Computed values

With HSE06 hybrid DFT, we obtain for Se on Mo's site in 2H-MoSe2 [P63/mmc] (remark: further charges may be stable) a zero phonon line (hole capture at charge -1) of 0.73 eV, a relaxation energy (hole capture at charge -1) of 0.04 eV, an emission peak if radiative (hole capture at charge -1) of 0.69 eV and an emission width at 300 K (hole capture at charge -1) of 0.11 eV.

Calculations on the (10-17) surface of As2Se2S [R-3m] (ending in Se over As) with r2SCAN+rVV10 yield a tensile surface stress averaged over directions of 0.1 N/m.

With r2SCAN meta-GGA, we obtain for Sm2SCl4 [C2/c] an elastic constant (C44) of 38.8 GPa, an elastic constant (C55) of 27.9 GPa, an elastic constant (C66) of 18.2 GPa, an elastic constant (C15) of 1.4 GPa, an elastic constant (C25) of 0.6 GPa and an elastic constant (C35) of -5.6 GPa.

Calculations on In3Al2P2As3 [R3m] with DFT (PBEsol) (remark: doubtful) yield a static permittivity of 14.0.

Experimentally, MoO3 (orthorhombic alpha-MoO3, Pnma) has a smallest direct gap of 3.2 eV (nanostructure, diffuse reflectance spectroscopy). Calculations on MoO3 [Amm2] with HSE06 hybrid DFT yield a theoretical least direct gap of 3.83 eV.

Calculations on Cu2Nb2O7 [C2/c] with r2SCAN+U yield a net moment of 0.00 μB per atom.

With r2SCAN meta-GGA, we obtain for SrPdV2O8 [P-3m1] an electron density of states mass of 24 m_e, an effective density of conduction states at 300 K of 3e+21 per cm³, a distance to the next conduction band of 0.00 eV, a hole mass of 2.9 m_e, a hole density of states mass of 6.1 m_e and an effective density of valence states at 300 K of 3.8e+20 per cm³.

Measurements on Ga2Te3 (F-43m) find a cohesive energy of 3.04 eV per atom (heats of formation). Measurements on Ga2Te3 (α, F-43m) find a density of 5.57 g/cm³ (300 K). With r2SCAN meta-GGA, we obtain for Ga2Te3 [Cc] a density of 5.37 g/cm³, an energy above competing phases of -2 meV/atom and a cohesive energy of 2.89 eV/atom.

Calculations on chalcopyrite MgSiN2 [I-42d] with r2SCAN meta-GGA yield an energy above competing phases of 33 meV/atom.

With r2SCAN meta-GGA, we obtain for Ba2AgAu [Amm2] a theoretical band gap of 0.00 eV.

Calculations on AgTa2S4 [P-3m1] with r2SCAN+rVV10 yield an absorption of a small sphere in water (400 to 700 nm) of 6.0 μm²/μm³ and an absorption of a small sphere in water (700 to 1350 nm) of 3.3 μm²/μm³.

Calculations on Fm-3m LiCl(100) on C2/c GdNbO4(110) with r2SCAN+rVV10 yield a work of separation of 0.900 J/m², a shortest distance across of 1.86 Å and an interface dipole of 1.92 eV.

With r2SCAN+rVV10, we obtain for (H3O)C2O2Cl2F·5H2O [P-1] an energy above hull of 96 meV/atom, a cohesive energy of 3.80 eV/atom and a density of 1.65 g/cm³.

Calculations on TmPdZn [Pnma] with r2SCAN meta-GGA yield a states at the Fermi level of 0.41 per eV per atom.

Calculations on G-phase MnAl12 (ε_biax = -1.5% in the (001) plane) with HSE06 hybrid DFT yield a density of states within about 0.4 eV of the Fermi level of 0.195 states/eV per atom.

Calculations on YFeSn [P4/nmm] (in the YFeGe lattice) with PBEsol+DMFT yield a largest lasting moment of a d shell in the paramagnet of 0.670 μB, a largest instantaneous moment of a d shell of 1.842 μB and a mass enhancement of the quasiparticles of 1.605.